Computed values

Crystal	Space group	Case	Theory	Result	measured
2H-MoTe2	P63/mmc	sheet, 1 layer	DFT-LDA	cleavage energy E_cl 0.2 J/m2	-
Ge2O3Cl2	Ccc2, No. 37	-	r2SCAN+D4	ΔE_f -1.5 eV per atom	-
Cd2(PO4)(OH)	Cc, No. 9	-	r2SCAN+rVV10	cell volume per atom 12 Å^3/atom	-
Li3Al2Nb3O12	R-3, No. 148	-	r2SCAN meta-GGA	ΔE_f -2.9 eV per atom	-
ScBr3	Pm-3m, No. 221	-	DFT (PBEsol)	cell volume per atom 36 Å^3/atom	-
B2 YAu	Pm-3m	-	PET-OMAD-S (machine-learned potential)	Hill shear modulus 34.43 GPa; Young's modulus E in the Hill approximation 91.50 GPa; elastic constant C11 129.0 GPa; elastic constant C12 69.13 GPa; elastic constant C44 37.78 GPa; VRH Poisson's ratio 0.329	-
Sr2ZnN2	I4/mmm, No. 139	ε_biax = +1.5% in the (001) plane	DFT (PBEsol)	lowest zone-centre optic mode frequency (negative when imaginary) 110.2 cm^-1; average κ_L at room temperature 5.002 W/m·K; 300 K lattice thermal conductivity (LTC) transverse to the c axis 4.385 W/m·K; κ_L along the c axis at room temperature 6.237 W/m·K; isotropic average of the lattice thermal conductivity tensor at room temperature in the absence of isotopic disorder 5.090 W/m·K	-
PtI3Cl	Pc	-	r2SCAN+rVV10	cell volume per atom 32 Å^3/atom	-
Y2AgAu4In	R-3m, No. 166	-	r2SCAN meta-GGA	energy above the convex hull of competing phases 30 meV/atom; D(E_F) 0.45 per eV per atom	-
ScVB4	Immm, No. 71	-	DFT (PBEsol)	minimum eigenvalue of the electron-phonon resistivity tensor ρ_e-ph at room temperature 9.18 uOhm cm; ratio of the largest to the smallest principal resistivity 1.17; electron-phonon resistivity at 77 K in the Ziman approximation 0.40 uOhm cm; relative temperature coefficient of the electron-phonon resistivity, d(ln ρ)/dT, at room temperature 0.50 % per K; Drude relaxation time at room temperature 54.0 fs; DFT-PBEsol intraband plasma frequency 2.99 eV	-
MnFeRe2O8	P1, No. 1	-	r2SCAN+U	ΔE_f -1.8 eV per atom	-
Ba2NiSnO6	Fm-3m, No. 225	-	r2SCAN meta-GGA	cell volume per atom 14 Å^3/atom	-
ordered CoAs0.75P2.25	R3, No. 146	-	r2SCAN meta-GGA	ΔE_f -0.4 eV per atom	-
VRuSi	F-43m, No. 216	-	MACE-MPA-0 (machine-learned potential)	Hill shear modulus 56.82 GPa; Young's modulus E in the Hill approximation 154.6 GPa; elastic constant C11 255.6 GPa; elastic constant C12 148.6 GPa; elastic constant C44 59.15 GPa; VRH Poisson's ratio 0.360	-
K4Mn5Fe3As8	C222	-	r2SCAN meta-GGA	ΔE_f -0.5 eV per atom	-
perovskite KZnF3	-	-	DFT (PBE)	ΔE_f -2.6 eV per atom	-
Ti8N5	P-4m2, No. 115	ε_biax = +1.5% in the (100) plane	revTPSS	density of states N(E) averaged over approximately E_F ± 0.4 eV 0.558 states/eV per atom	-
FeCoB2	Pmn21	neutral B vacancy (site 1 of 2), 32-atom cell, from the pure elements	DFT (PBEsol)	defect formation enthalpy ΔH_f 1.5 eV	-
KTlSe2	I4/mcm, No. 140	-	HSE06 hybrid DFT	magnetization M 0.0 μB/atom	-
Li2CaGeO4	I-42m, No. 121	-	DFT (PBE)	magnetization M 0.0 μB/atom	-
Rb2AgVCl6	C2/m, No. 12	-	r2SCAN+rVV10	ΔE_f -1.8 eV per atom	-
KMo3Te3	P63/m, No. 176	wavelength: 633, thickness: 10	r2SCAN+rVV10, for the best-conducting or the mean polarisation	energy of the lowest-lying plasmon mode for the most conducting or the mean polarization 0.66 eV; ħω at interband Im ε = 1 (best-conducting or mean polarization) 1.37 eV	-
LiBe2CrO4	P3m1, No. 156	-	r2SCAN+U	site magnetic moment (max.) 2.33 Bohr magnetons; saturation magnetization 0.00 T; energetic preference for ferromagnetism over the lowest-lying alternative ordering -99.2 meV per magnetic atom	-
LaCu2	P6/mmm	-	LDA (VWN)	density of states N(E) averaged over approximately E_F ± 0.2 eV 0.611 states/eV per atom; average Fermi velocity 5.430 10⁵ m/s	-
SbSBr	Pnma, No. 62	-	r2SCAN+rVV10	ρ 4.83 g/cm³; energy above the convex hull of competing phases -46 meV/atom; cohesive energy (E_coh) 2.97 eV per atom	density = 4.94 g/cm³ (298 K, X-ray)
CaPdF4	I4/mcm, No. 140	point defect Na_Ca	r2SCAN, against HSE06's band edges	depth of the donor charge transition level from the CBM 3.43 eV; dopant acceptor level above the valence band maximum 1.50 eV; deepest defect transition level, from the nearer of the VBM and CBM 1.50 eV	-
UPt2In7	I4/mmm, No. 139	-	r2SCAN meta-GGA	ρ 10.31 g/cm³; energy above the convex hull of competing phases -11 meV/atom; cohesive energy (E_coh) 3.86 eV per atom; D(E_F) 0.30 per eV per atom	-
ordered Zr0.25Ti0.75N	Pm-3m, No. 221	-	DFT (PBEsol)	cell volume per atom 10 Å^3/atom	-
RbNbB2O6	Pmn21, No. 31	-	r2SCAN meta-GGA	cell volume per atom 14 Å^3/atom	RbNbB2O6 (Pc): volume = 13.71 Å³/atom (diffraction)
Cs2PdBr5	I4/mmm	compare: elements	DFT-LDA	DFT-LDA atomic volume 33.48 Å^3/atom; E_form calculated within the LDA -1.137 eV per atom	-
LiBi2	P4/mmm, No. 123	-	r2SCAN meta-GGA	ρ 8.61 g/cm³; energy above the convex hull of competing phases 91 meV/atom; cohesive energy (E_coh) 2.24 eV per atom; D(E_F) 0.38 per eV per atom	-
LuOBr	P4/nmm	-	HSEsol	theoretical band gap 5.5 eV	-